| crystal | space group | system | observed | theory | volume per atom [Å^3/atom] |
|---|---|---|---|---|---|
| Ca2 Fe2 Ga1 La1 O8 | Pm, #6 | - | - | r2SCAN+U | 12.2 |
| Ba3Ga3NbSi2O14 | P321 | - | - | r²SCAN | 14.3 |
| O1 Sn1 Zr3 | Pm-3m, #221 | - | - | PET-OMat-S (machine-learned potential) | 18.3 |
| Hf2 N4 Zr1 | Fd-3m, #227 | - | - | r²SCAN | 13.3 |
| Ba1 La1 O1 S1 Sn1 Y1 | P4/nmm, #129 | - | - | r2SCAN+rVV10 | 27.0 |
| InTeS | Cmcm | - | - | r2SCAN+rVV10 | 26.2 |
| Cr0.25Si0.75Se2 | P2_1/c, #14 | random mixed crystal | - | r2SCAN+rVV10 | 26.9 |
| α-strontium metasilicate | - | - | volume = 14.87 Å³/atom (293 K, diffraction) | PBE | 15.3 |
| La6PtZn5 | Cmmm | - | - | r²SCAN | 26.1 |
| Ge4 S6 Th1 | P-1, #2 | - | - | r2SCAN+rVV10 | 25.2 |
| SrH2Cl4 | Fdd2 | - | - | r²SCAN | 25.9 |
| B2 Ge1 Mg1 O6 | R-3, #148 | (11-20) in-plane biaxial strain of +4.5% | - | MACE-MPA-0 (machine-learned potential) | 9.7 |
| Mg2GeO4 | I-42m | - | Mg2GeO4 (Fd-3m): volume = 10.01 Å³/atom (diffraction) | AM05 | 13.7 |
| Li3 Nb1 O12 Te2 Zr1 | P1, #1 | - | - | r2SCANh | 10.9 |
| Cu2S | P21 | - | Cu2S (P43212): volume = 15.02 Å³/atom (diffraction) | r²SCAN | 14.9 |
| Ca1 Hf1 Pt2 Ti1 | I-4m2, #119 | - | - | PBEsol | 21.0 |